{"formula": "monoclinic Au3MgSr3", "sg": "C2/m", "xc": "DFT (r2SCAN)", "stiffness matrix element C46 [GPa]": 1.2}
{"formula": "rhombohedral MoZrC2", "sg": "R-3m", "xc": "DFT (r2SCAN)", "average Bader volume of Zr [Å³]": 10.9, "average Bader volume of Mo [Å³]": 11.6, "average Bader volume of C [Å³]": 11.8}
{"formula": "tetragonal AlGaRh2Ni2Ti2", "sg": "P-4m2", "xc": "DFT (r2SCAN)", "Ni-site Vzz [×10²¹ V/m²]": -4.09, "electric field gradient asymmetry η at the nickel nucleus": 0.16, "magnitude of CQ(Ni) [MHz]": 16.0, "highest NQR transition frequency for Ni [MHz]": 8.05, "Rh-site Vzz [×10²¹ V/m²]": -3.78, "electric field gradient asymmetry η at the rhodium nucleus": 0.16}
{"formula": "monoclinic Ni3Mg5", "sg": "C2/c", "xc": "DFT (r2SCAN)", "ε2^inter(0.5 eV)": 123, "ε2^inter(0.75 eV)": 57, "ε2^inter(1 eV)": 40, "ε2^inter(1.25 eV)": 29, "ε2^inter(1.5 eV)": 20, "ε2^inter(2 eV)": 15}
{"formula": "trigonal CoCsSbCl6", "sg": "P312", "xc": "r2SCAN+U+rVV10 shifted to the HSE06 gap", "static refractive index n(0)": 1.83, "high-frequency dielectric constant": 3.34, "index of refraction at 589 nm": 1.88, "zero-frequency electronic birefringence Δn(0)": 0.046, "Δn at 589 nm": 0.056, "Abbe number Vd": 19}
{"formula": "monoclinic C8H7BrO", "sg": "Cc", "xc": "r2SCAN+rVV10", "energy above the ground-state hull [meV/atom]": 197, "crystal binding energy relative to isolated atoms [eV atom⁻¹]": 4.97, "volumetric mass density [g/cm3]": 1.85}
{"formula": "monoclinic Ca3Sr2Sb4", "sg": "P21/c", "case": "holes", "xc": "r2SCAN + spin-orbit coupling", "remark": "The undoped crystal's own electrons and holes change the coefficient by 10 μV/K or more up to 10¹⁸ per cm³ at 300 K, up to 10²⁰ at 600 K and up to 10²⁰ at 900 K, and the second set's often at heavier doping and lower temperature too. Those values, of which some even have their sign reversed, hang on the gap, and on giving electrons and holes the same relaxation time. r2SCAN usually makes a gap too narrow. HSE06 gives these bands a gap of 0.52 eV", "thermoelectric power (TEP) at room temperature with doping of 1e+18 per cubic centimetre [μV/K]": 344, "thermoelectric power (TEP) at room temperature with doping of 1e+19 per cubic centimetre [μV/K]": 319, "thermoelectric power (TEP) at room temperature with doping of 1e+20 per cubic centimetre [μV/K]": 153, "thermoelectric power (TEP) at room temperature with doping of 1e+21 per cubic centimetre [μV/K]": 55}
{"formula": "Ba2Ca2BiAsO", "sg": "I4mm", "case": "electrons", "xc": "r2SCAN + spin-orbit coupling", "remark": "The undoped crystal's own electrons and holes change the coefficient by 10 μV/K or more up to 10¹⁹ per cm³ at 600 K and up to 10¹⁹ at 900 K, and the second set's often at heavier doping and lower temperature too. Those values hang on the gap, and on giving electrons and holes the same relaxation time. r2SCAN usually makes a gap too narrow. HSE06 gives these bands a gap of 0.39 eV", "max. power factor/τ (T = 300 K) [×10¹⁰ W/(m K² s)]": 2.5, "max. power factor/τ (T = 600 K) [×10¹⁰ W/(m K² s)]": 6.8, "max. power factor/τ (T = 900 K) [×10¹⁰ W/(m K² s)]": 12}
{"formula": "orthorhombic NpInY2O8", "sg": "Cmmm", "xc": "DFT (r2SCAN)", "4d-projected electron count per Y site in the occupied bands": 1.1, "occupied Y 4d band center relative to the valence band maximum [eV]": -2.22, "5s-projected electron count per In site in the occupied bands": 0.6, "occupied In 5s band center relative to the valence band maximum [eV]": -4.87, "5p-projected electron count per In site in the occupied bands": 0.7, "occupied In 5p band center relative to the valence band maximum [eV]": -2.73}
{"formula": "BaRh2(P2O7)2", "sg": "P-1", "xc": "DFT (r2SCAN)", "Ba-site Vzz [×10²¹ V/m²]": 14.0, "electric field gradient asymmetry η at the barium nucleus": 0.92, "magnitude of CQ(Ba) [MHz]": 80.0, "highest NQR transition frequency for Ba [MHz]": 45.2, "Rh-site Vzz [×10²¹ V/m²]": 1.72, "electric field gradient asymmetry η at the rhodium nucleus": 0.72}
{"formula": "trigonal MoW3Se4S4", "sg": "P3m1", "xc": "r2SCAN + spin-orbit coupling", "remark": "The undoped crystal's own electrons and holes change the coefficient by 10 μV/K or more up to 10¹⁹ per cm³ at 900 K, and the second set's often at heavier doping and lower temperature too. Those values hang on the gap, and on giving electrons and holes the same relaxation time. r2SCAN usually makes a gap too narrow. HSE06 gives these bands a gap of 0.95 eV", "S (undoped, 600 K) [μV/K]": -199, "S (undoped, 900 K) [μV/K]": -161}
{"formula": "orthorhombic USm2O6", "sg": "Immm", "xc": "DFT (r2SCAN)", "E_f [eV atom⁻¹]": -3.69}
{"formula": "rhombohedral Mn2FeTi3P6O24", "sg": "R3", "xc": "r2SCAN+U", "Fe-site Vzz [×10²¹ V/m²]": -18.1, "electric field gradient asymmetry η at the iron nucleus": 0.00}
{"formula": "orthorhombic Ti2ZrPb3O9", "sg": "Pmm2", "case": "Pb vacancy, Wyckoff site 2g, x = 0, y = 0.33, z = 0.0, growth conditions minimizing the defect's E_form", "xc": "r2SCAN with HSE06 band edges", "remark": "further charges may be stable", "formation energy at the VBM for charge state -1 [eV]": 3.42, "formation energy at the VBM for charge state -2 [eV]": 3.53}
{"formula": "hexagonal Al2BaO4", "sg": "P63", "case": "Mg incorporated on the Al sublattice, Wyckoff position 2b at (1/3, 2/3, 0.8), growth conditions that minimize the defect formation energy", "xc": "r2SCAN with HSE06 band edges", "formation energy at the VBM for charge state +1 [eV]": 1.67, "formation energy at the VBM for charge state 0 [eV]": 1.80, "formation energy at the VBM for charge state -1 [eV]": 3.39}
{"formula": "orthorhombic In2RuY", "sg": "Cmcm", "xc": "DFT (r2SCAN)", "bulk modulus B [GPa]": 93}
{"formula": "tetragonal Co2BaGe2", "sg": "I4/mmm", "xc": "hybrid DFT (HSE06)", "DOS near EF (about ±0.2 eV) [states/eV per atom]": 0.196}
{"formula": "Fm-3m LiI(100) on a Pbam PbZrO3(001) substrate", "xc": "r2SCAN+rVV10", "work per unit area to separate the interface into two free surfaces [J/m²]": 0.905, "closest atomic contact across the interface [Å]": 2.01, "dipole potential step across the interface [eV]": 1.30}
{"formula": "monoclinic AgRhTe4", "sg": "P2/m", "case": "(100) face, 20.5 Å thick film", "xc": "optB86b-vdW", "DOS near EF (about ±0.2 eV) [states/eV per atom]": 0.352}
{"formula": "TiC/c-BN(110)", "xc": "DFT (r2SCAN)", "interfacial energy [J/m²]": 2.50}
{"formula": "CaAgBi", "sg": "P63/mmc", "xc": "r2SCAN+rVV10", "bulk modulus B [GPa]": 46}
{"formula": "tetragonal Pd2Rh2SbAs", "sg": "P4mm", "xc": "hybrid DFT (HSE06)", "calculated band-gap energy (incl. SOC) [eV]": 0.00}
{"formula": "orthorhombic Al5Ru3", "sg": "Amm2", "xc": "hybrid DFT (HSE06)", "average volume per atom [Å^3/atom]": 14.1}
{"formula": "Ru2P/Ge(110)", "xc": "r2SCAN with HSE06 band edges", "remark": "this method failed its lab check", "n-SBH [eV]": 0.37, "p-SBH [eV]": 0.28}
{"formula": "orthorhombic Pt5Rh", "sg": "Cmmm", "case": "(100) face, 3.9 Å thick film", "xc": "DFT-PBEsol", "E_surf [J/m²]": 2.32}
{"formula": "La2FeN3", "sg": "Immm", "xc": "DFT (r2SCAN)", "average volume per atom [Å^3/atom]": 14.9}
{"formula": "Mn3Cr2Te8", "sg": "P-3m1", "xc": "r2SCAN+rVV10", "density of states at the Fermi energy [per eV per atom]": 0.39}
{"formula": "triclinic (C6H10O4N2)Cl2", "sg": "P-1", "xc": "r2SCAN+rVV10", "magnitude of CQ(Cl) [MHz]": 4.49, "highest NQR transition frequency for Cl [MHz]": 2.45}
{"formula": "CdC6O4N2H2", "sg": "P21/c", "case": "(10-1) surface", "xc": "r2SCAN+rVV10", "E_surf [J/m²]": 0.36}
{"formula": "orthorhombic C5H5BrClN", "sg": "Pca21", "case": "at 1 GPa", "xc": "HSE06+D3(BJ)", "average volume per atom [Å^3/atom]": 11.6, "observed": "C5H5BrClN (Pca21) at ambient pressure: volume = 12.89 Å³/atom (297 K, diffraction)"}
{"formula": "tetragonal InAu2Ti3", "sg": "P4/mmm", "case": "at 8 GPa", "xc": "DFT (r2SCAN)", "DOS near EF (about ±0.2 eV) [states/eV per atom]": 0.665, "near-EF spin polarization [%]": 12.90}
{"formula": "LaPuH2Cl4", "sg": "P-6m2", "xc": "r2SCAN+rVV10", "first-neighbor distance r(La–H) [Å]": 2.29, "first-neighbor distance r(Pu–H) [Å]": 2.29, "first-neighbor distance r(Pu–Cl) [Å]": 2.87, "first-neighbor distance r(La–Cl) [Å]": 2.91}